Q: What does HSE give for ZnMgSeS (P1) (biaxially strained by -2.4% in the (001) plane)?
A: The computed E$_{gap}$ is 2.87 eV.

Experimentally, FeCuO2 (3-layer polytype, R-3m) has a bulk modulus of 156 GPa (powder, high-pressure XRD to 10 GPa).
Q: What does r2SCAN+U give for 2H delafossite FeCuO$_2$?
A: The bulk modulus B is 161 GPa.

Q: What does HSEsol give for IrSiTe (Pbca)?
A: The computed smallest valence-to-conduction band separation at the same k-point is 1.10 eV, the computed band gap in the presence of spin-orbit coupling is 0.99 eV, the crystal density is 10.43 g cm⁻³ and the decomposition energy (negative if stable) is -70 meV per atom.

Q: What does r2SCAN+rVV10 shifted to the HSE06 gap give for SnCsBrCl$_2$ (I4/mcm)?
A: The long-wavelength refractive index is 2.24, the high-frequency dielectric constant is 5.04, the index of refraction at 589 nm is 2.46, the birefringence Δn at long wavelengths is 0.413, the birefringence at 589 nm is 0.410 and the direct absorption edge (α = 1 μm⁻¹) is 1.19 eV.

Experiment gives TiS2 (P-3m1) a refractive index of 3.79 (at 589 nm, only one index listed) and an electronic permittivity of 13.7 (in the basal plane, infrared reflectivity).
Task: estimate the r2SCAN+rVV10 shifted to the HSE06 gap result for TiS$_2$ (R$\bar{3}$m).
Answer: long-wavelength refractive index 3.54, high-frequency dielectric constant 12.5, index of refraction at 589 nm 3.87, birefringence Δn at long wavelengths 0.976, birefringence at 589 nm 1.117 and direct absorption edge (α = 1 μm⁻¹) 1.16 eV

When C5H6S4 (C2/c) is measured, the volume is 13.68 Å³/atom (293 K, diffraction).
Q: What does r2SCAN+rVV10 give for C$_5$H$_6$S$_4$ (C2/c)?
A: The cell volume per atom is 12.9 A^3/atom.

Task: estimate the r²SCAN result for PtZnY$_2$O$_6$ (P2$_1$/c).
Answer: m$_e$* along b 1.3 m_e, effective mass of electrons at an angle of 9° to the normal of the ab plane 2.0 m_e and electron m* at 9° relative to the a axis 2.9 m_e

Q: What does r²SCAN give for RhAgSe$_4$ (P2/m) (remark: metallic, and in good metals electrons carry most of the heat)?
A: The K/μ is 1.55, the longitudinal wave speed c$_L$ is 3.65 km/s, the transverse elastic wave velocity v$_t$ is 2.15 km/s, the average acoustic velocity is 2.38 km/s, the T$_{Debye}$ is 253 K and the κ$_L$,min is 0.56 W/(m·K).

Q: What does r²SCAN give for Y8C3Te2 (P-1)?
A: The computed band gap in the presence of spin-orbit coupling is 0.00 eV.

Q: What does r2SCAN+rVV10 give for Ho2CrO2S4 (P21/c) (remark: 4f levels left out)?
A: The computed E$_{gap}$ is 0.00 eV.

Task: estimate the r2SCAN with HSE06's shift result for amorphous Hf55Al40Zr5 oxide (remark: a learned potential made the glass).
Answer: computed band gap energy by the Tauc method 5.582 eV and index of refraction at 633 nm 1.958

Q: What does HSE give for PbGa$_2$Y$_3$Ge (Cm)?
A: The computed E$_{gap}$ is 0.00 eV.